Calculated properties

Mg$_2$Al$_3$CrS$_8$ [R$\bar{3}$m] | r2SCAN | cell volume per atom: 18.8 Å³ per atom
CdZnSi$_2$Sb$_2$P$_2$ [C2] | r²SCAN+SOC | cell volume per atom: 24.2 Å³ per atom
InCrS$_3$ [R$\bar{3}$] | r2SCAN | cell volume per atom: 19.6 Å³ per atom
monoclinic BaBiO3 [C2/m], +4.5% uniaxial strain along [001] | MACE-MPA-0 (machine-learned potential) | cell volume per atom: 17.4 Å³ per atom [experiment: unstrained BaBiO3 (C2/m): volume 16.42 Å³/atom (diffraction)]